DFT results

Calculations on BaRh2P2 in I4/mmm with DFT-r2SCAN yield a 1D u_rms(Ba) at 298 K of 0.103 Å, a 1D u_rms(Rh) at 298 K of 0.074 Å and a 1D u_rms(P) at 298 K of 0.081 Å. With DFT-r2SCAN, we obtain for Cr2S3 in P-3 a fully spin-polarised energy range at the top of the valence band of 0.05 eV and an onset of opposite-spin states above the bottom of the conduction band of 0.50 eV. Calculations on MgN2Cl2 in C2/m with r2SCAN+rVV10 yield a magnitude of e²qQ/h at the N site of 5.68 MHz, a highest N NQR frequency of 4.27 MHz, a Vzz(Cl) of -2.28 ×10²¹ V/m², a (Vxx − Vyy)/Vzz at the Cl site of 0.03, a magnitude of e²qQ/h at the Cl site of 4.50 MHz and a highest Cl NQR frequency of 2.25 MHz. Calculations on CuGeSiP3 in Cm (at 300 K) with DFT-r2SCAN yield a cubic force at classical thermal amplitudes (% of harmonic) of 16, a four-phonon percentage of the total scattering rate of heat-carrying phonons of 6 and a coherence contribution to lattice thermal conductivity in percent of 0.00. Calculations on PtCuTe4 in P2/m with DFT-r2SCAN yield a unit-cell parameter a of 5.308 Å, a b-axis lattice constant of 3.993 Å, a cell length c of 7.136 Å, a mass density of 8.447 g/cm^3, an average nearest-neighbour interatomic distance of 2.672 Å and an avg. distance from Pt to its 6 NNs of 2.701 Å. Calculations on CoPtGa2Te6 in P-3m1 with r2SCAN+rVV10 yield a mass density of 7.28 g/cm^3, a decomposition energy ΔEd (compound minus competing phases) of 42 meV/atom, a cohesive energy Ec of 3.54 eV/atom and a density of states at the Fermi energy of 0.24 per eV per atom. With r2SCAN+U, we obtain for CrZrSbO6 in P42nm (at 600 K) an intragranular κ_lat along the a axis (grain size 100 nm) of 5.6 W m⁻¹ K⁻¹, a b-axis lattice thermal conductivity of a single 100 nm grain of 5.6 W m⁻¹ K⁻¹ and a c-axis κph within one 100 nm crystallite of 5.4 W m⁻¹ K⁻¹. With DFT-r2SCAN, we obtain for NaMg2AlS4 in I-42m a me* of 0.29 mₑ. Calculations on the (10-10) Sc3IrRh2Sn3 surface in P-62m (6.4 Å film) with DFT-PBEsol yield a specific surface energy of 1.60 J/m². Calculations on Sc6PdAl5 in Cmmm with DFT-r2SCAN yield an interband part of Im ε(ω) at a photon energy of 3 eV of 12 and an interband part of Im ε(ω) at a photon energy of 5 eV of 7.9. With r2SCAN+rVV10, we obtain for CsScS2 in R-3m a B0 of 53 GPa. Calculations on Ge/Al0.9375Ga0.0625As on GaAs(110) with HSE06 with spin–orbit coupling yield a VBM of Ge relative to Al0.9375Ga0.0625As of 1.206 eV, a calculated bandgap of Ge of 0.711 eV and a calculated bandgap of Al0.9375Ga0.0625As of 1.964 eV. Calculations on BaYAuSe3 in C2/m with r2SCAN+rVV10 yield an E above hull of 88 meV/atom, a cohesive energy Ec of 4.76 eV/atom, a mass density of 6.75 g/cm^3 and a formation energy E_f calculated with spin–orbit coupling (SOC) of -1.672 eV/atom. Calculations on Ir2InB2 in I4/mmm with DFT-r2SCAN yield a plasma frequency ωp of 3.19 eV, a √⟨v_F²⟩ of 3.75 ×10⁵ m/s, a bulk resistivity × electron mean free path of 20.5 ×10⁻¹⁶ Ω m², a smallest intraband plasma frequency of 2.94 eV, a maximum plasma energy ħω_p of 3.30 eV and a figure of merit ρλ along the optimal transport axis of 18.4 ×10⁻¹⁶ Ω m². With DFT-r2SCAN, we obtain for In3GaF6 in Fm-3m a first-neighbor distance r(Ga–F) of 1.90 Å and a first-neighbor distance r(In–F) of 2.55 Å. With DFT-r2SCAN, we obtain for YMgGa in P6_3/mmc a bare conduction-electron plasma energy Ep of 3.15 eV, a minimum unscreened ħω_p over polarizations of 2.78 eV, a lowest plasmon energy of 13.50 eV, a fraction of incident sunlight absorbed by an opaque specimen of 45 %, a daylight transmittance of a 10 nm film of 16 % and a bandwidth of hyperbolic dispersion of 0.00 eV. With r2SCAN shifted to the HSE06 gap, we obtain for SrLa2PtO6 in P21/c a n(0) of 2.13, a high-frequency relative permittivity of 4.52, an index of refraction at 589 nm of 2.18, a long-wavelength birefringence of 0.049, a 589 nm birefringence of 0.052 and a constringence of 30. With DFT-r2SCAN, we obtain for V5P3 in P63/mcm a V/N of 12.4 Å^3/atom. Calculations on the (001) Ca2Pt2Ge surface in C2/c (terminated by a half-occupied layer of Ge, with Ca beneath) with DFT-r2SCAN yield a specific surface energy of 1.06 J/m². Calculations on Sc2PdZn in P4/mmm with DFT-r2SCAN yield a first-neighbor distance r(Sc–Pd) of 2.85 Å and a first-neighbor distance r(Sc–Zn) of 2.88 Å. With DFT-r2SCAN, we obtain for Yb2Ga in Pnma a color coordinate L* of 79, a redness (a*) of -1, a b* value of 0.00 and a chroma C* of 2. With r2SCAN+U, we obtain for Cr3BO6 in Pnma (at 300 K) a median mean free path Λ of thermal energy carriers of 130 nm, a median heat-carrier speed of 4.8 km s⁻¹ and a median lifetime of heat-carrying phonons of 24 ps. Calculations on Nb2Co7 in C2/m (+0.8% biaxial strain in the (100) plane) with DFT-PBEsol yield a unit-cell parameter a of 4.475 Å, a b-axis lattice constant of 8.024 Å, a cell length c of 6.119 Å, a mass density of 9.476 g/cm^3, an average nearest-neighbour interatomic distance of 2.356 Å and a minimum first-shell distance around Co of 2.238 Å. Experiment gives Nb2Co7 (C2/m) a = 4.587, b = 8.151, c = 6.222 Å (synchrotron powder X-ray diffraction, on the paper's own axes). Calculations on C19H14IN in P-1 with r2SCAN+rVV10 yield a me* (DOS) of 8.4 mₑ, a 300 K effective density of conduction-band states NC of 6.1e+20 per cm³, an energy separation to the next conduction band of 0.11 eV, a hole mass of 5.7 mₑ, a m*_DOS,h of 6.5 mₑ and a NV (300 K) of 4.1e+20 per cm³. Calculations on nickel bismuthide in Pmma with r2SCAN+rVV10 yield a mass density of 11.37 g/cm^3, a decomposition energy ΔEd (compound minus competing phases) of 52 meV/atom, a cohesive energy Ec of 3.68 eV/atom and a density of states at the Fermi energy of 0.69 per eV per atom. Calculations on HfP2S6 in R3 with r2SCAN+rVV10 yield a mean on-site interatomic force constant (IFC) for Hf of 208 N/m, a mean on-site interatomic force constant (IFC) for P of 382 N/m and a mean on-site interatomic force constant (IFC) for S of 158 N/m. Calculations on Bi2SnTe4 in R-3m (temperature: 600, bands: hse06, carriers: holes, doping: 19) with AMSET without the carriers' screening of phonons (r2SCAN's bands fitted to HSE06's, with spin-orbit coupling) yield a Fröhlich scattering fraction for holes in the impurity-free crystal at 600 K of 88 %, a Fröhlich scattering rate for holes in the pristine material at 600 K of 87.4 per ps and an AMSET thermopower at 600 K for 10¹⁹ cm⁻³ hole doping of 133 uV/K. Calculations on an Ir substitutional on Zn (IrZn) in zincite (zinc(II) oxide) (in the growth that favours it most) with r2SCAN with HSE06 band edges (remark: further charges may be stable) yield an E_f(q = +2, EF = E_VBM) of 0.21 eV, an E_f(q = 0, EF = E_VBM) of 4.12 eV and an E_f(q = -1, EF = E_VBM) of 6.83 eV. With DFT-HSE06, we obtain for C14H11ClN2OS in P-1 a calculated Eg^dir of 3.23 eV and a calculated Eg (with SOC) of 3.22 eV. With DFT-PBEsol, we obtain for Ge2STe in Cm (+0.5% biaxial strain in the (100) plane) a strain energy of 0.348 meV/atom and an average in-plane normal stress (+ tensile, − compressive) of 0.495 GPa. Calculations on Fm-3m VN(100) on Fddd TiSi2(111) with r2SCAN+rVV10 yield a work of separation W_sep of 1.25 J/m², a minimum interfacial distance of 1.78 Å and a contact potential difference Φ(VN) − Φ(TiSi2) of -0.88 eV. With DFT-r2SCAN, we obtain for In2Ga3As4Sb in I-4m2 a lowest zone-centre optic mode frequency (negative when imaginary) of 35.48 cm-1, a κl,avg (300 K) of 10.21 W m⁻¹ K⁻¹, a lattice thermal conductivity perpendicular to the c axis at room temperature of 12.30 W m⁻¹ K⁻¹ and a directionally averaged lattice thermal conductivity at room temperature without isotope scattering of 10.32 W m⁻¹ K⁻¹.